First-principles data

formula  symmetry  method  result  expt.
Mn2Ga2S5  P-3m1  DFT-HSE06  calculated Eg (direct) 1.75 eV  smallest direct gap 1.92 eV (powder, diffuse reflectance)
HgIn2Se4  Pc  DFT-HSE06  calculated Eg (direct) 1.48 eV  HgIn2Se4 (I-4): band gap 1.58 eV (experimental column of Table 2)
CsRb2SbO3  P213  DFT-r2SCAN  calculated Eg (direct) 3.78 eV  -
Ba(N3)2  P21/m  DFT-HSE06  calculated Eg (direct) 5.09 eV  -
Cs2AgSbTe4  I-42m  DFT-HSE06  calculated Eg (direct) 1.08 eV  -
GaGeSe  R-3m  DFT-HSE06  calculated Eg (direct) 1.02 eV  -
Rb2CuTaSe4  Fddd  DFT-PBE  calculated Eg (direct) 1.90 eV  -
SrMg2Se3  Cmc21  DFT-HSE06  calculated Eg (direct) 3.27 eV  -
Li2InIO6  R3  DFT-PBE  calculated Eg (direct) 1.66 eV  -
RbLuW2O8  C2/c  DFT-HSE06  calculated Eg (direct) 5.16 eV; calculated Eg^SOC 5.08 eV; D_calc 7.92 g/cm3  -
K2LiLuF6  Fm-3m  DFT-HSE06  calculated Eg (direct) 9.01 eV  -
ZrNF  R-3m  DFT-HSE06  calculated Eg (direct) 3.19 eV  -
Ca4P2Te  C2/m  DFT-HSE06  calculated Eg (direct) 2.02 eV; D_calc 2.47 g/cm3; formation energy with respect to competing phases 42 meV atom⁻¹  -
Rb2CuMoCl6  P-6m2  r2SCAN+rVV10  calculated Eg (direct) 1.01 eV  -
K2TeSe2  Immm  DFT-HSE06  calculated Eg (direct) 1.23 eV  -
LuTeCl  Pmmn  DFT-HSE06  calculated Eg (direct) 2.15 eV  -
Y3ThPSe5  P21/m  DFT-HSE06  calculated Eg (direct) 0.61 eV  -
BAsO4  P-43n  DFT-r2SCAN  calculated Eg (direct) 5.58 eV  -
La2CdSe4  I-42d  DFT-HSE06  calculated Eg (direct) 1.94 eV  -
Sr4Re7O28Cl  P1  DFT-HSE06  calculated Eg (direct) 4.03 eV  -
Cs6PtS2  P-62m  r2SCAN+rVV10  calculated Eg (direct) 2.05 eV  -
CaLaO2I  Cmcm  DFT-HSE06  calculated Eg (direct) 4.67 eV; D_calc 4.80 g/cm3; formation energy with respect to competing phases 37 meV atom⁻¹  -
Hg2UO4  Cmmm  DFT-HSE06  calculated Eg (direct) 3.20 eV  -
Ca(OH)F  Pmn21  DFT-HSE06  calculated Eg (direct) 6.92 eV; D_calc 2.57 g/cm3; formation energy with respect to competing phases 7 meV atom⁻¹  -
KAgZn2F6  P4/mmm  DFT-HSE06  calculated Eg (direct) 5.08 eV  -
LiTlSe2  P-3m1  DFT-HSE06  calculated Eg (direct) 1.17 eV  -
LiBa2PtO6  Fm-3m  DFT-r2SCAN  calculated Eg (direct) 0.09 eV  -
Rb2SiTeO6  P-31c  DFT-HSE06  calculated Eg (direct) 5.09 eV  -
NiInF6  P-1  r2SCAN+U  calculated Eg (direct) 1.26 eV  -
CsTaB6O12  R-3c  DFT-HSE06  calculated Eg (direct) 6.53 eV  -
Sc4PtBi2  I4/mcm  DFT-r2SCAN  calculated Eg (direct) 0.34 eV  -
Cs2NaIrF6  R-3m  DFT-HSE06  calculated Eg (direct) 4.78 eV  -